Researchers measured La2C3 (I-43d, Z = 8, diffraction) and found that its unit cell volume is 685.4 Å³.

When C14H9ON2 (P-1, 52 atoms per cell, diffraction) is measured, the unit cell volume is 575.8 Å³.

Researchers measured TmIO (P4/nmm, 6 atoms per cell) and found that its unit cell volume is 138.5 Å³.

Researchers measured C7H9N3O2 (P-1, 42 atoms per cell, 100 K, diffraction) and found that its unit cell volume is 397 Å³.

Researchers measured V2CdO6 (C2/m, Z = 2, diffraction) and found that its unit cell volume is 216.1 Å³.

Researchers measured CsUAgS3 (Cmcm, 24 atoms per cell, 153 K, diffraction) and found that its unit cell volume is 653 Å³.

When BaNi2As2 (ThCr2Si2-type tetragonal, I4/mmm, 10 atoms per cell, 300 K) is measured, the unit cell volume is 199.9 Å³.

Researchers measured PrTlPd (P-62m, 9 atoms per cell, diffraction) and found that its unit cell volume is 209.4 Å³.

When Rb (bcc, Im-3m, 2 atoms per cell) is measured, the unit cell volume is 185.2 Å³.